First-principles data

Q: What does r2SCAN give for CsBiO2 (C2/c)?
A: The energy above the ground-state hull is 0.0 meV/atom, the atomization energy per atom is 3.62 eV/atom, the crystallographic density Dx is 6.32 g cm⁻³ and the formation enthalpy with spin-orbit coupling is -1.366 eV/atom.

Q: What does rev-vdW-DF2 give for h-BN (P63/mmc) (-4.5% biaxial strain in the (0001) plane)?
A: The cell volume per atom is 8.1 Å^3/atom.
Experimentally, unstrained BN (P63/mmc) has a volume of 9.04 Å³/atom (diffraction).

Q: What does an optimally tuned hybrid (PBE-based) give for Mg2CdTe3 (Cc)?
A: The tuned SR EXX fraction is 40.2 % and the position variance ⟨r²⟩ − ⟨r⟩² of the tuning Wannier function is 2.82 Å².

Q: What does HSE06 with spin–orbit coupling give for valence-band holes in KBe2(BO3)F2 (R32)?
A: The Seebeck coefficient at 300 K and a carrier concentration of 1e+18 cm⁻³ is 722 uV/K, the Seebeck coefficient at 300 K and a carrier concentration of 1e+19 cm⁻³ is 524 uV/K, the Seebeck coefficient at 300 K and a carrier concentration of 1e+20 cm⁻³ is 326 uV/K and the Seebeck coefficient at 300 K and a carrier concentration of 1e+21 cm⁻³ is 133 uV/K.